According to r2SCAN meta-GGA, CdZn₃O₄ (space group Pmn2₁) has a V/N of 12.8 Å³/atom.

At the r2SCAN meta-GGA level, a substitutionally disordered alloy of Sr₀.₇₆₂Ba₀.₂₃₈TiO₃ (space group Pm-3m) shows a V/N of 12.2 Å³/atom.

According to r2SCAN meta-GGA, Ti₅Au (space group Cmmm) has a V/N of 17.1 Å³/atom.

According to WC, MgLu₂HfO₆ (space group R3) has a V/N of 12.4 Å³/atom.

According to r2SCAN meta-GGA, Co₃MnS₄ (space group P-43m) has a V/N of 19.3 Å³/atom.

At the r2SCAN meta-GGA level, Sr₃In₉Al₂ (space group Immm) shows a V/N of 27.1 Å³/atom.

According to r2SCAN meta-GGA, dipotassium cyanurate (space group Cmcm) has a V/N of 12.4 Å³/atom. Measurements on K2C3O3N3H (Cmcm) find a volume of 12.45 Å³/atom (293 K, diffraction).

At the DFT (PBEsol) level, zinc blende SiSn (under biaxial strain of -0.75% in the (111) plane) shows a V/N of 26.7 Å³/atom.

At the r2SCAN meta-GGA level, LaCo₂P₂ (space group P4/nmm) shows a V/N of 15.1 Å³/atom.

According to CAM-B3LYP, Rb₂LaBiTe₃S (space group Pm) has a V/N of 38.9 Å³/atom.

According to r2SCAN meta-GGA, PdAgN₂ (space group P6₃/mmc) has a V/N of 12.6 Å³/atom.

According to SCAN+rVV10, cubic perovskite BaNbO₃ (space group Pm-3m) (under biaxial strain of +1% in the (111) plane) has a V/N of 13.8 Å³/atom. As measured, unstrained BaNbO3 (Pm-3m) has a volume of 13.18 Å³/atom (diffraction).